Computed values

LaCuO2 in P63/mmc by PBEsol (remark: without LO-TO splitting) -> highest-frequency Γ mode without LO–TO splitting 712 cm-1; vs lab value: LaCuO2 (3-layer polytype, R-3m): highest zone-centre phonon = 652 cm⁻¹ (powder, Raman)
BaSeO4 in P21/c by r2SCAN (remark: without LO-TO splitting) -> highest-frequency Γ mode without LO–TO splitting 894 cm-1
Nd3Au3Bi4 in I-43d by r²SCAN+rVV10 (remark: without LO-TO splitting) -> highest-frequency Γ mode without LO–TO splitting 141 cm-1
ZrSn2S4Se2 in Cm by r²SCAN+D3(BJ) (remark: without LO-TO splitting) -> highest-frequency Γ mode without LO–TO splitting 329 cm-1
AgSc2AsSe2 in I-4m2 by BEEF-vdW (remark: without LO-TO splitting) -> highest-frequency Γ mode without LO–TO splitting 264 cm-1
Ga2In2As3Sb in P3m1 by HISS (remark: without LO-TO splitting) -> highest-frequency Γ mode without LO–TO splitting 265 cm-1
CsIn2 in Imma by PBEsol (remark: without LO-TO splitting) -> highest-frequency Γ mode without LO–TO splitting 114 cm-1
MnCdAl2 in I4/mmm by PBEsol (remark: not the ground state; without LO-TO splitting) -> highest-frequency Γ mode without LO–TO splitting 334 cm-1
YZn5 in P6/mmm by r2SCAN (remark: without LO-TO splitting) -> highest-frequency Γ mode without LO–TO splitting 248 cm-1
ordered SnS1.75Te0.25 in R3m by HSE06 (remark: without LO-TO splitting) -> highest-frequency Γ mode without LO–TO splitting 320 cm-1
ordered Na0.5Cs0.5SrCl3 in R3 by PET-OMAD-S (machine-learned potential) (remark: without LO-TO splitting) -> highest-frequency Γ mode without LO–TO splitting 238 cm-1
Ru2Si in P-62m by PBEsol (remark: without LO-TO splitting) -> highest-frequency Γ mode without LO–TO splitting 469 cm-1
Pd7Li in Fm-3m by HSE06 (remark: without LO-TO splitting) -> highest-frequency Γ mode without LO–TO splitting 316 cm-1
ordered BeMgS0.5Te1.5 in Pmm2 by PBEsol (remark: without LO-TO splitting) -> highest-frequency Γ mode without LO–TO splitting 500 cm-1
ordered In0.8Ga0.2P in I-4 by HSE06 (remark: without LO-TO splitting) -> highest-frequency Γ mode without LO–TO splitting 357 cm-1
V7SbO20 in P4/n by r²SCAN+rVV10 (remark: without LO-TO splitting) -> highest-frequency Γ mode without LO–TO splitting 1047 cm-1